Simulation summary

At the DFT-LDA level, Ni$_3$Ga in Fm-3m shows a formation energy of -0.28 eV per atom.

At the MACE-MPA-0 (machine-learned potential) level, Sr$_3$BPO$_3$ in P6$_3$/mmc shows a formation energy of -2.43 eV per atom.

At the HSE level, ordered HgSn$_{0.5}$Si$_{0.5}$Bi$_2$ in I-4 shows a formation energy of 0.16 eV per atom.

At the GGA-PBEsol level, LaIrAu in P-6m2 shows a formation energy of -0.40 eV per atom.

At the PET-OMat-S (machine-learned potential) level, Ag$_{12}$In$_3$Au in Im-3m shows a formation energy of -0.06 eV per atom.

According to GGA-PBEsol, Rh$_2$Si in Pnma has a formation energy of -0.78 eV per atom.

According to r²SCAN, Mg$_3$Zn$_4$Se$_7$ in R3m has a formation energy of -1.10 eV per atom.

In experiments on NiPt (P4/mmm), the formation enthalpy is -19 kJ/mol (298 K, calorimetry). According to r²SCAN, NiPt in Cmmm has a formation energy of -0.03 eV per atom.

At the revTPSS level, ordered Ba$_{0.6}$Sr$_{0.4}$TiO$_3$ in C2/m shows a formation energy of -3.20 eV per atom.

At the PET-MAD-S 1.6 (machine-learned potential) level, Nb$_2$GaC in R-3m shows a formation energy of -0.59 eV per atom.

According to r2SCAN+rVV10, La$_3$Mg$_2$Sb$_6$ in C2/m has a formation energy of -1.01 eV per atom.

According to r²SCAN, Mg$_2$HfPd$_2$ in Cmmm has a formation energy of -0.52 eV per atom.

At the GGA-PBEsol level, AcOH in R-3m shows a formation energy of -2.21 eV per atom.

At the SCAN level, Ba2CN2BrI in Cm (remark: doubtful: it includes the strain energy of another functional's geometry) shows a formation energy of -1.59 eV per atom.

According to r2SCAN+rVV10, Ba$_3$SrBi$_2$S in Immm has a formation energy of -1.47 eV per atom.

According to DFT-LDA, NbZnPt$_2$ in P4/mmm has a formation energy of -0.37 eV per atom.

According to r²SCAN, Mg8ZnGa2 in Immm has a formation energy of -0.07 eV per atom.

At the revPBE level, Pb$_2$V$_2$O$_5$(SeO$_3$)$_2$ in P-1 shows a formation energy of -1.43 eV per atom.

As measured, AlPO4 (hexagonal, P3121) has a formation enthalpy of -1734 kJ/mol, or -2.995 eV/atom (298.15 K). At the r²SCAN level, AlPO$_4$ in P6$_2$22 shows a formation energy of -2.85 eV per atom.

At the r²SCAN level, MgIn$_3$ in I4/mmm shows a formation energy of -0.07 eV per atom.

According to r²SCAN, Mg$_2$Pt$_6$B in Fm-3m has a formation energy of -0.70 eV per atom.

According to r²SCAN, Ba$_6$MgGa$_2$ in Immm has a formation energy of -0.22 eV per atom.

At the r2SCAN+rVV10 level, CsSnSe2S in P-1 shows a formation energy of -0.85 eV per atom.

At the r²SCAN level, Hf$_3$Ga$_5$ in Cmcm shows a formation energy of -0.53 eV per atom.

At the r²SCAN level, Ni$_6$GaSi in P4/mmm shows a formation energy of -0.36 eV per atom.

According to r²SCAN, Zr3Zn3Al in Imm2 has a formation energy of -0.36 eV per atom.

At the r2SCAN+U level, CoCrSbO6 in P42nm shows a formation energy of -1.64 eV per atom.

According to r2SCAN+rVV10, RbLuCdTe$_3$ in Cmcm has a formation energy of -1.21 eV per atom.

According to MACE-MPA-0 (machine-learned potential), Ag$_2$PbS$_3$ in Cmc2$_1$ has a formation energy of -0.09 eV per atom.

Experimentally, S4N4 (phase not stated) has a formation enthalpy of 460 kJ/mol (relative to amorphous sulphur and N2 gas, decomposition calorimetry). At the r²SCAN level, S$_4$N$_4$ in I-42m shows a formation energy of 0.61 eV per atom.

At the SCAN level, NbPd$_2$ in I4/mmm (remark: doubtful: it includes the strain energy of another functional's geometry) shows a formation energy of -0.46 eV per atom.

At the r2SCAN+U+rVV10 level, CsTiSnBr$_6$ in C2 shows a formation energy of -1.35 eV per atom.